Calculated properties

formula & space group & case & theory & remark & volume [Å^3/atom] & measured \\
\hline
ReNF & P21/c & - & PBE & - & 12 & - \\
TlBa2TeO6 & Fm-3m & - & r2SCAN & - & 16 & - \\
PdTeSe & Cc & - & r2SCAN+rVV10 & - & 23 & - \\
GeSbH4Cl3 & R3m & - & r2SCAN+D4 & - & 24 & - \\
W2MoCrN4 & P-3m1 & -3% uniaxial strain along [0001] & r2SCAN & doubtful & 9 & - \\
Hf3CON & Imm2 & - & PBE & - & 12 & - \\
hcp Zn & P63/mmc & - & MACE-MPA-0 (machine-learned potential) & - & 15 & volume = 15.21 Å³/atom (diffraction) \\
SnSO4 & Pnma & - & HSE06 & - & 17 & - \\
Nb3Pt intermetallic & Cm & - & r2SCAN & - & 17 & Nb3Pt (Pm-3n): volume = 16.96 Å³/atom (diffraction) \\
Re3N7 & P-421m & no spin & PBE & - & 17 & - \\
TaIr intermetallic & I4_1/amd & - & r2SCAN & - & 16 & TaIr (Pmma): volume = 15.47 Å³/atom (diffraction) \\
lithium barium tantalum oxide (Li2BaTa2O7) & I4/mmm & +1.5% uniaxial strain along [110] & r2SCAN & - & 12 & - \\
δ-HfN & - & at 20 GPa & r2SCAN & - & 11 & HfN (Fm-3m) at ambient pressure: volume = 11.53 Å³/atom (diffraction) \\
rock-salt TiN & Fm-3m & - & optB88-vdW & - & 10 & volume = 9.49 Å³/atom (diffraction) \\
manganese molybdenum iodide (MnMoI6) & R3 & - & r2SCAN+U+rVV10 & - & 35 & - \\
half-Heusler ScNiSb & - & +1.5% biaxial strain in the (001) plane & PBEsol & - & 19 & - \\
magnesium manganese aluminum oxide (MgMnAl2O6) & R3 & - & r2SCAN+U & - & 9 & - \\
rutile MgF2 & P4_2/mnm & +1% uniaxial strain along [001] & PBEsol+D3 & - & 11 & unstrained MgF2 (P42/mnm): volume = 10.73 Å³/atom (diffraction) \\
diamond-cubic Ge & Fd-3m & at 4.5 GPa & Tersoff (force field) & - & 21 & Ge (Fd-3m) at ambient pressure: volume = 22.63 Å³/atom (diffraction) \\
YPd2Al3 intermetallic & P6/mmm & - & r2SCAN & - & 17 & - \\
rock-salt TiC & - & at 9 GPa & MEAM (force field) & - & 10 & TiC (Fm-3m) at ambient pressure: volume = 10.13 Å³/atom (diffraction) \\
NiSi4P3 & Pmn2_1 & - & r2SCAN & - & 18 & - \\
scandium aluminum indium nitride (Sc8AlInN10) & R-3m & at 12 GPa & PET-OMAD-S+D3(BJ) (machine-learned potential) & - & 10 & - \\
Pb2BrCl3 & Pmc2_1 & - & r2SCAN+rVV10 & - & 30 & - \\